Zn₂MoO₄(TeO₃) (P2₁), for T = 300 K by r2SCAN → a-axis lattice thermal conductivity 1.7 W m-1 K-1, phonon thermal conductivity along b 1.3 W m-1 K-1, lattice thermal conductivity along [001] 1.3 W m-1 K-1
Cu₂ZnHfS₄ (copper zinc hafnium sulfide) (I4̄2m), for T = 300 K by r2SCAN → a-axis lattice thermal conductivity 3.9 W m-1 K-1, phonon thermal conductivity along b 3.9 W m-1 K-1, lattice thermal conductivity along [001] 3.6 W m-1 K-1
Ca₄N₂S (Cmcm), for T = 300 K by r2SCAN → phononic part of the thermal conductivity 4.2 W m-1 K-1, monoisotopic lattice thermal conductivity 4.3 W m-1 K-1, phonon thermal conductivity for a grain size of 100 nm 3.4 W m-1 K-1, phononic thermal diffusivity 2.2 mm²/s, constant-volume heat capacity 1.92 MJ/(m³ K), heat-capacity-weighted anharmonic phonon linewidth as a percentage of frequency 2.5
monazite praseodymium orthophosphate, for T = 300 K by r2SCAN → phononic part of the thermal conductivity 3.8 W m-1 K-1, monoisotopic lattice thermal conductivity 3.8 W m-1 K-1, phonon thermal conductivity for a grain size of 100 nm 2.8 W m-1 K-1, phononic thermal diffusivity 1.7 mm²/s, constant-volume heat capacity 2.23 MJ/(m³ K), heat-capacity-weighted anharmonic phonon linewidth as a percentage of frequency 1.7; vs measured: thermal conductivity = 3.4 W/(m K) (polycrystal, 323 K)
AgCrO2 (P2/c), at 300 K by r²SCAN+U → a-axis lattice thermal conductivity 42 W m-1 K-1, phonon thermal conductivity along b 41 W m-1 K-1, lattice thermal conductivity along [001] 41 W m-1 K-1
manganese(III) arsenate (P2₁/c), for T = 300 K by r²SCAN+U → phononic part of the thermal conductivity 3.4 W m-1 K-1, monoisotopic lattice thermal conductivity 3.4 W m-1 K-1, phonon thermal conductivity for a grain size of 100 nm 2.7 W m-1 K-1, phononic thermal diffusivity 1.4 mm²/s, constant-volume heat capacity 2.46 MJ/(m³ K), heat-capacity-weighted anharmonic phonon linewidth as a percentage of frequency 2.9
NaScCl₄ (sodium scandium chloride) (Pbcn), for T = 300 K by r²SCAN+rVV10 → phononic part of the thermal conductivity 0.93 W m-1 K-1, monoisotopic lattice thermal conductivity 0.94 W m-1 K-1, phonon thermal conductivity for a grain size of 100 nm 0.85 W m-1 K-1, phononic thermal diffusivity 0.60 mm²/s, constant-volume heat capacity 1.56 MJ/(m³ K), heat-capacity-weighted anharmonic phonon linewidth as a percentage of frequency 5.2
CuSeO₄·H₂O (P1̄), for T = 300 K by r2SCAN → phononic part of the thermal conductivity 2.9 W m-1 K-1, monoisotopic lattice thermal conductivity 2.9 W m-1 K-1, phonon thermal conductivity for a grain size of 100 nm 2.4 W m-1 K-1, phononic thermal diffusivity 1.2 mm²/s, constant-volume heat capacity 2.43 MJ/(m³ K)
distrontium cerate (Pbam), for T = 300 K by r2SCAN → phononic part of the thermal conductivity 6.3 W m-1 K-1, monoisotopic lattice thermal conductivity 6.3 W m-1 K-1, phonon thermal conductivity for a grain size of 100 nm 4.1 W m-1 K-1, phononic thermal diffusivity 2.9 mm²/s, constant-volume heat capacity 2.19 MJ/(m³ K), heat-capacity-weighted anharmonic phonon linewidth as a percentage of frequency 2.3
SrTb₂O₄ (strontium terbium oxide) (Pnma), for T = 300 K by r2SCAN → phononic part of the thermal conductivity 4.0 W m-1 K-1, monoisotopic lattice thermal conductivity 4.0 W m-1 K-1, phonon thermal conductivity for a grain size of 100 nm 3.0 W m-1 K-1, phononic thermal diffusivity 1.7 mm²/s, constant-volume heat capacity 2.37 MJ/(m³ K), heat-capacity-weighted anharmonic phonon linewidth as a percentage of frequency 2.9
beryllium diphosphide (P2₁/c), for T = 300 K by r2SCAN → a-axis lattice thermal conductivity 66 W m-1 K-1, phonon thermal conductivity along b 83 W m-1 K-1, lattice thermal conductivity along [001] 100 W m-1 K-1
CuMg(SeO₃)₂ (C2/m), for T = 300 K by r2SCAN → a-axis lattice thermal conductivity 5.5 W m-1 K-1, phonon thermal conductivity along b 12 W m-1 K-1, lattice thermal conductivity along [001] 8.1 W m-1 K-1
Zn3CoFe8O16 (P-4m2), at 300 K by r²SCAN+U → a-axis lattice thermal conductivity 20 W m-1 K-1, phonon thermal conductivity along b 20 W m-1 K-1, lattice thermal conductivity along [001] 20 W m-1 K-1
europium vanadate (I4₁/a), for T = 600 K by r2SCAN → a-axis lattice thermal conductivity 3.5 W m-1 K-1, phonon thermal conductivity along b 3.5 W m-1 K-1, lattice thermal conductivity along [001] 2.9 W m-1 K-1
KBaB₅O₉ (P2₁/c), for T = 300 K by r2SCAN → a-axis lattice thermal conductivity 2.2 W m-1 K-1, phonon thermal conductivity along b 1.6 W m-1 K-1, lattice thermal conductivity along [001] 0.85 W m-1 K-1
YScO₂Se (P2₁/m), for T = 300 K by r2SCAN → a-axis lattice thermal conductivity 4.9 W m-1 K-1, phonon thermal conductivity along b 10 W m-1 K-1, lattice thermal conductivity along [001] 7.2 W m-1 K-1
Sr₂Cu₂ZrS₅ (strontium copper zirconium sulfide) (C2/m), for T = 300 K by r2SCAN → a-axis lattice thermal conductivity 1.4 W m-1 K-1, phonon thermal conductivity along b 3.0 W m-1 K-1, lattice thermal conductivity along [001] 1.2 W m-1 K-1
CaIrO3 (Pnma), at 300 K by r2SCAN → a-axis lattice thermal conductivity 9.4 W m-1 K-1, phonon thermal conductivity along b 8.5 W m-1 K-1, lattice thermal conductivity along [001] 7.5 W m-1 K-1
trirutile nickel antimonate, for T = 300 K by r²SCAN+U → phononic part of the thermal conductivity 30 W m-1 K-1, monoisotopic lattice thermal conductivity 31 W m-1 K-1, phonon thermal conductivity for a grain size of 100 nm 15 W m-1 K-1, phononic thermal diffusivity 11 mm²/s, constant-volume heat capacity 2.69 MJ/(m³ K), heat-capacity-weighted anharmonic phonon linewidth as a percentage of frequency 0.77
MgMnO₃ (magnesium manganese oxide) (R3̄), for T = 600 K by r²SCAN+U → a-axis lattice thermal conductivity 11 W m-1 K-1, phonon thermal conductivity along b 11 W m-1 K-1, lattice thermal conductivity along [001] 8.1 W m-1 K-1
ZnInAsSe (R3m), for T = 300 K by r²SCAN+rVV10 → a-axis lattice thermal conductivity 9.9 W m-1 K-1, phonon thermal conductivity along b 9.9 W m-1 K-1, lattice thermal conductivity along [001] 11 W m-1 K-1
La₃LuBeS₇ (lanthanum lutetium beryllium sulfide) (P6₃), for T = 300 K by r2SCAN → phononic part of the thermal conductivity 1.9 W m-1 K-1, monoisotopic lattice thermal conductivity 1.9 W m-1 K-1, phonon thermal conductivity for a grain size of 100 nm 1.3 W m-1 K-1, phononic thermal diffusivity 1.2 mm²/s, constant-volume heat capacity 1.59 MJ/(m³ K), heat-capacity-weighted anharmonic phonon linewidth as a percentage of frequency 2.1
AgSc₅S₈ (silver scandium sulfide) (F4̄3m), for T = 300 K by r2SCAN → phononic part of the thermal conductivity 3.0 W m-1 K-1, monoisotopic lattice thermal conductivity 3.1 W m-1 K-1, phonon thermal conductivity for a grain size of 100 nm 1.8 W m-1 K-1, phononic thermal diffusivity 1.8 mm²/s, constant-volume heat capacity 1.70 MJ/(m³ K), heat-capacity-weighted anharmonic phonon linewidth as a percentage of frequency 1.7
manganese orthostannate (Imma), for T = 300 K by r²SCAN+U → phononic part of the thermal conductivity 14 W m-1 K-1, monoisotopic lattice thermal conductivity 14 W m-1 K-1, phonon thermal conductivity for a grain size of 100 nm 6.7 W m-1 K-1, phononic thermal diffusivity 5.2 mm²/s, constant-volume heat capacity 2.63 MJ/(m³ K), heat-capacity-weighted anharmonic phonon linewidth as a percentage of frequency 1.7
Cs₄Cu₃F₁₀ (cesium copper fluoride) (C2), for T = 300 K by r2SCAN → a-axis lattice thermal conductivity 0.74 W m-1 K-1, phonon thermal conductivity along b 0.77 W m-1 K-1, lattice thermal conductivity along [001] 0.65 W m-1 K-1
NaSr₃BiO₆ (sodium strontium bismuth oxide) (R3̄c), for T = 600 K by r2SCAN → phononic part of the thermal conductivity 1.9 W m-1 K-1, monoisotopic lattice thermal conductivity 1.9 W m-1 K-1, phonon thermal conductivity for a grain size of 100 nm 1.7 W m-1 K-1, phononic thermal diffusivity 0.75 mm²/s, constant-volume heat capacity 2.60 MJ/(m³ K), heat-capacity-weighted anharmonic phonon linewidth as a percentage of frequency 6.7
LaYO₂Se (P2₁/m), for T = 300 K by r2SCAN → phononic part of the thermal conductivity 5.7 W m-1 K-1, monoisotopic lattice thermal conductivity 5.8 W m-1 K-1, phonon thermal conductivity for a grain size of 100 nm 4.1 W m-1 K-1, phononic thermal diffusivity 3.2 mm²/s, constant-volume heat capacity 1.77 MJ/(m³ K), heat-capacity-weighted anharmonic phonon linewidth as a percentage of frequency 1.7
Cu2ZnSnSe3S (P1), at 300 K by r2SCAN → phononic part of the thermal conductivity 6.3 W m-1 K-1, monoisotopic lattice thermal conductivity 6.3 W m-1 K-1, phonon thermal conductivity for a grain size of 100 nm 2.6 W m-1 K-1, phononic thermal diffusivity 3.6 mm²/s, constant-volume heat capacity 1.76 MJ/(m³ K), heat-capacity-weighted anharmonic phonon linewidth as a percentage of frequency 2.8
calcite lutetium borate, for T = 600 K by r2SCAN → a-axis lattice thermal conductivity 4.3 W m-1 K-1, phonon thermal conductivity along b 4.3 W m-1 K-1, lattice thermal conductivity along [001] 4.5 W m-1 K-1
Li5NbO5 (C2/c), at 300 K by r2SCAN → a-axis lattice thermal conductivity 3.8 W m-1 K-1, phonon thermal conductivity along b 3.8 W m-1 K-1, lattice thermal conductivity along [001] 3.5 W m-1 K-1
alpha-HoSF, for T = 600 K by r2SCAN → a-axis lattice thermal conductivity 2.7 W m-1 K-1, phonon thermal conductivity along b 2.7 W m-1 K-1, lattice thermal conductivity along [001] 2.1 W m-1 K-1
La(CN₂)F (P2₁/m), for T = 300 K by r2SCAN → phononic part of the thermal conductivity 3.2 W m-1 K-1, monoisotopic lattice thermal conductivity 3.2 W m-1 K-1, phonon thermal conductivity for a grain size of 100 nm 2.4 W m-1 K-1, phononic thermal diffusivity 1.4 mm²/s, constant-volume heat capacity 2.22 MJ/(m³ K), heat-capacity-weighted anharmonic phonon linewidth as a percentage of frequency 3.3